Computed values

When W3SiO8 [C222] is calculated with rev-vdW-DF2, the mean density of states in a window of roughly ±0.4 eV centred on EF is 0.307 states/eV per atom.
When Zr3GeO8 [I-42m] is calculated with r²SCAN, the ε∞ is 4.78, the min. optical phonon freq. (Γ point) is 134 1/cm, the highest phonon frequency at Γ with the non-analytical term correction is 798 1/cm and the mean wavenumber of the polar vibrational modes is 195 1/cm.
When Nb2Li2SeS5 [Cm, monoclinic] is calculated with r²SCAN, the heat of formation is -1.18 eV/atom.
When full-Heusler TiRu2Ge is calculated with HSE06, the calculated bandgap energy is 0.69 eV.
We ran r²SCAN on CuTb2RbS4 [Cmcm, orthorhombic] and found that its conduction-band effective mass is 0.64 mₑ.
When RhLaAs [P-6m2, hexagonal] is calculated with r²SCAN, the V/N is 22.1 Å³ per atom. As measured, RhLaAs (I41md) has a volume of 21.84 Å³/atom (diffraction).
When mobile holes (h⁺) in Al2BaSi2 [I4/mmm, tetragonal] is calculated with HSE06 with spin–orbit coupling, the 600 K Seebeck coefficient when doped to 1e+18 carriers per cubic centimeter is 6 μV K⁻¹, the 600 K Seebeck coefficient when doped to 1e+19 carriers per cubic centimeter is 6 μV K⁻¹, the 600 K Seebeck coefficient when doped to 1e+20 carriers per cubic centimeter is 7 μV K⁻¹ and the 600 K Seebeck coefficient when doped to 1e+21 carriers per cubic centimeter is 6 μV K⁻¹.
We ran r2SCAN+rVV10 on Rb3BS3 [P2_1/c, monoclinic] (remark: without LO-TO splitting) and found that its top zone-centre optical mode is 818 1/cm.